Simulation summary

DFT (PBEsol) gives Zr2VAlN2 in Imm2, orthorhombic an atomic volume of 13.6 A^3/atom.
r2SCAN meta-GGA gives KGe in I41/acd, tetragonal an atomic volume of 31.3 A^3/atom. In experiments on KGe (P-43n), the volume is 32.65 Å³/atom (296 K, diffraction).
r2SCAN meta-GGA predicts that Ir6Ge2Si in P-62m has an atomic volume of 14.0 A^3/atom.
r2SCAN meta-GGA gives Y5PSe4 in I4/mmm, tetragonal an atomic volume of 23.7 A^3/atom.
r2SCAN meta-GGA predicts that CsAgO2 in C2/c, monoclinic has an atomic volume of 24.6 A^3/atom.
BLYP gives YPt2Al3 in P6/mmm, hexagonal an atomic volume of 18.6 A^3/atom.
r2SCAN meta-GGA gives Sr3Al2O6 in C2/m an atomic volume of 18.0 A^3/atom.
HSE06 hybrid DFT predicts that Nb2Mn3Rh in P63/mmc, hexagonal has an atomic volume of 13.4 A^3/atom.
r2SCAN meta-GGA predicts that ThAl4C4 in P-3m1, trigonal has an atomic volume of 13.2 A^3/atom.
DFT (PBEsol) gives VReP2 in P-3m1, trigonal an atomic volume of 13.2 A^3/atom.
r2SCAN meta-GGA gives Zr2OsCo in R-3m (remark: not the ground state) an atomic volume of 17.2 A^3/atom.
r2SCAN meta-GGA predicts that TaOs4Al3 in I4/mmm, tetragonal has an atomic volume of 14.2 A^3/atom.